Calculated properties

Compound  Symmetry  Theory  Remark  Result  observed
Ti5VC3  C2/m  r2SCAN  -  ΔHf -0.70 eV/atom  -
epsilon-InSe  P-6m2  rVV10  without LO-TO splitting  highest optical phonon frequency at Γ 211 cm^-1  highest zone-centre phonon 226 cm⁻¹ (Raman scattering)
VN(100) (Fm-3m)/InGaO3(11-20) (P6_3/mmc) interface  -  r²SCAN+rVV10  -  closest atomic contact across the interface 1.80 Å; interface dipole Δ -0.27 eV  -
Pd2ZrGa  No. 194  r2SCAN  metallic, and in good metals electrons carry most of the heat  electronic part of the thermal conductivity at 300 K derived from the electrical resistivity via the W–F law 26 W/(m K); ratio of bulk to shear moduli (K/G) 3.16; longitudinal elastic wave velocity (vl) 5.00 km s⁻¹; shear-wave speed cs 2.36 km s⁻¹; average speed of sound 2.66 km s⁻¹; θ_Debye 307 K; minimum lattice thermal conductivity 0.82 W/(m K)  -